DFT results

Cs2Ni(PO4)(OH) in Cc was studied in r²SCAN+U (remark: the magnetic order is undecided), where its maximum local magnetic moment equals 1.68 μ_B, its magnetization equals 0.13 T and its magnetic energy difference ΔE = E_other − E_FM (lowest-energy other order) equals 0.0 meV per magnetic atom. Within r²SCAN, Li3PS4 in I4_1 is found to have a density of 1.86 g cm⁻³ and an E_coh of 3.45 eV atom⁻¹. InAl2SbAs2 in I-4m2 was studied in PBE, where its effective mass of electrons equals 0.05 m0. HfZrNi in P42/mcm was studied in PBE, where its compression modulus equals 125 GPa. Within r²SCAN, Eu2GeS4 in P21 is found to have a G-modulus of 13 GPa and an E of 33 GPa. Fe4V2O11 in P321 was studied in r²SCAN+rVV10, where its computed bandgap energy equals 1.34 eV. TiN (ε_[111] = +1%, uniaxial) was studied in RPBE, where its ab-plane ρ × λ equals 6.115 10⁻¹⁶ Ω m², its c-axis resistivity scaling figure of merit (ρ_0λ) equals 6.360 10⁻¹⁶ Ω m², its strain energy E_s equals 1.134 meV/atom and its uniaxial tensile stress (negative in compression) equals 3.963 GPa. RbNaIn2Te4 in P4/mcc was studied in HSE06, where its computed minimum direct band gap equals 1.67 eV. Within r²SCAN, GaAs doped to 10^20.7 cm⁻³ with beryllium, grown at 1000 °C in 10^−1 bar of hydrogen with the anion chemical potential a fraction 0.69 of the way from the anion-poor to the anion-rich limit, and subsequently annealed at 550 °C is found to have a base-10 logarithm of the hole concentration per cm³ of 20.70, an acceptor depth of 0.0202 eV and a supersaturation Δμ of -0.0282 eV. Within HSEsol, scheelite-type NaO4I in I41/a is found to have a computed bandgap energy of 3.79 eV. RbLiPb2Te3 in P-6m2 was studied in HSE06, where its computed bandgap energy equals 1.65 eV. Within PET-MAD-S 1.6 (machine-learned potential), α-LiAlO2 (under 3 GPa pressure) is found to have a mean κ_lat (T = 300 K) of 29.43 W/(m·K), a lattice contribution to the thermal conductivity normal to the c axis at 300 K of 37.77 W/(m·K), a c-axis lattice thermal conductivity at 300 K of 12.74 W/(m·K) and a mean κ_lat of the monoisotopic crystal at T = 300 K of 31.07 W/(m·K). As measured, LiAlO2 (P41212) at ambient pressure has a thermal conductivity of 13.5 W/(m K) (300 K, experimental value quoted from Ortiz et al.).